Computed values

In4P3As in P-43m | DFT-PBEsol | shear modulus (Hill average) 30.75 GPa | Young's modulus (Hill average) 79.47 GPa | elastic constant C11 90.39 GPa | elastic constant C12 50.41 GPa | elastic constant C44 41.03 GPa
B11 ZrAg in P4/nmm | DFT-PBEsol | elastic constant C13 100.3 GPa | elastic constant C33 163.2 GPa | elastic constant C44 77.78 GPa | Poisson's ratio (Hill average) 0.308 | longitudinal speed of sound in a polycrystal 4.752 km/s | transverse speed of sound in a polycrystal 2.502 km/s
Li<sub>7</sub>CuO<sub>3</sub>(O<sub>2</sub>)<sub>4</sub> in Cm | DFT-PBE | net moment 0.16 μB per atom
BeCdSSe in P3m1 | PBE0@PBE | calculated smallest direct gap 2.684 eV
Mn<sub>2</sub>RhIr in I4/mmm | DFT-PBE | energy of formation -0.28 eV per atom
Mn<sub>2</sub>Co<sub>3</sub>NiGe<sub>2</sub> in I-42d | DFT (r2SCAN) | lead of parallel spins over the best other order 187 meV per magnetic atom
MnPa<sub>2</sub>O<sub>6</sub> in P4<sub>2</sub>/mnm | r2SCAN+U | density 7.76 g/cm³ | energy above competing phases -24 meV/atom
Y<sub>2</sub>MgPt in Fm-3m | DFT (r2SCAN) | volume 23.2 Å³ per atom
BeBON in R3m | DFT (r2SCAN) | calculated band gap 5.68 eV
Li2ZrCl6 in R-3 | r2SCAN+D4 | net moment 0.00 μB per atom
BiCuOI<sub>2</sub> in P4/nmm | rev-vdW-DF2 | volume 25.4 Å³ per atom
PbCoF<sub>6</sub> in R-3 | r2SCAN+U | calculated least direct gap 1.17 eV
Mo<sub>3</sub>SiC<sub>4</sub> in P-43m | DFT-PBEsol | density of states within about 0.4 eV of the Fermi level 0.661 states/eV per atom
TlF in P2<sub>1</sub>3 | optB86b-vdW | volume 21.4 Å³ per atom [experiment: TlF (Pma2): volume = 20.52 Å³/atom (diffraction)]
SiTe<sub>2</sub> in P-3m1, 2D slab, 2 ML | PBE+D3(BJ) | cleavage energy 0.45 J/m²
GeC in R-3m, +1.2% [0001] uniaxial strain | GLLB-SC | mean electron mass 0.30 electron masses